Simulation summary

Q: What does r2SCAN give for Rh2O3(II)-type indium oxide (temperature: 300 K)?
A: The lattice thermal conductivity along the a axis is 12 W/(m·K), the b-direction phonon thermal conductivity k$_{ph}$ is 12 W/(m·K) and the lattice part of the thermal conductivity along c is 12 W/(m·K).
Experimentally, In2O3 (Ia-3) has a thermal conductivity of 15 W/(m K) (single crystal, 300 K).

Q: What does r2SCAN+rVV10 give for In2SbAs (P-4m2) (at 300 K)?
A: The lattice contribution to the thermal conductivity is 12 W/(m·K), the k$_L$ (no isotope scattering) is 12 W/(m·K), the κ$_L$ at 100 nm grain size is 5.0 W/(m·K), the lattice contribution to the thermal diffusivity is 9.8 mm²/s, the isochoric heat capacity per unit volume is 1.27 MJ/(m³ K) and the anharmonic phonon linewidth as a percentage of phonon frequency (weighted by heat capacity) is 1.1.